Ni9Ti2Zr (R3m, No. 160) by DFT-r2SCAN → volume 11.9 Å³ per atom
Ba2Mg2Pd (C2/c, No. 15) by DFT-r2SCAN → volume 33.2 Å³ per atom
Mg3O8Sc4 (R-3m, No. 166) by DFT-r2SCAN → volume 10.9 Å³ per atom
Zn3Hg3Se5Te (P3m1) by Stillinger-Weber (force field) → volume 26.1 Å³ per atom
Cd2PbSSe2 (Cm, No. 8) by PET-OMat-S+D3(BJ) (machine-learned potential) → volume 30.7 Å³ per atom
double perovskite barium lutetium tantalate by DFT-r2SCAN → volume 14.7 Å³ per atom
KPS5Zr (C2/m, No. 12) by r²SCAN+rVV10 → volume 25.9 Å³ per atom
Ga2PdSiSr (C2, No. 5) by DFT-HSE06 → volume 19.5 Å³ per atom
Cu2S3Se (P21, No. 4) by r²SCAN+rVV10 → volume 16.7 Å³ per atom
BaCsN3O6 (R3, No. 146) by r²SCAN0+SOC → volume 18.9 Å³ per atom
Nb4Pt (C2/m, No. 12) by DFT-PBEsol → volume 16.8 Å³ per atom
Ag3Bi3Se8Ti (R-3m, No. 166) by r²SCAN+rVV10 → volume 25.1 Å³ per atom
mitrofanovite Pt3Te4 (R-3m, No. 166) by optB86b-vdW → volume 23.8 Å³ per atom; vs experimental value: volume = 23.21 Å³/atom (diffraction)
Cr5Ge (P4/nmm, No. 129) by DFT-r2SCAN → volume 13.1 Å³ per atom
Co2NbMoS6 (R-3m) by r²SCAN+rVV10 → volume 16.3 Å³ per atom
V6CrRu (P4/mmm) by DFT-r2SCAN → volume 12.9 Å³ per atom
Cr3NiO6 (R3, No. 146) by r²SCAN+U → volume 9.6 Å³ per atom
Ga26VN27 (Fm-3m) by r²SCANh → volume 9.3 Å³ per atom
AuCd2LaPt (I4mm, No. 107) by DFT-r2SCAN → volume 22.7 Å³ per atom
Cu3S2 (R32, No. 155) by DFT-PBEsol → volume 14.6 Å³ per atom
Cu3Mo2Ni3 (P-6m2, No. 187) by PET-OMat-S (machine-learned potential) → volume 12.4 Å³ per atom
BCsS6 (Pmn21, No. 31) by r²SCAN+rVV10 → volume 27.4 Å³ per atom
Bi-IV (Cmce), +4.5% uniaxial strain along [001] by DFT-PBEsol → volume 31.2 Å³ per atom; vs experimental value: unstrained Bi (R-3m): volume = 35.38 Å³/atom (diffraction)
MnPbRhTi (F-43m, No. 216) by DFT-PBEsol → volume 15.1 Å³ per atom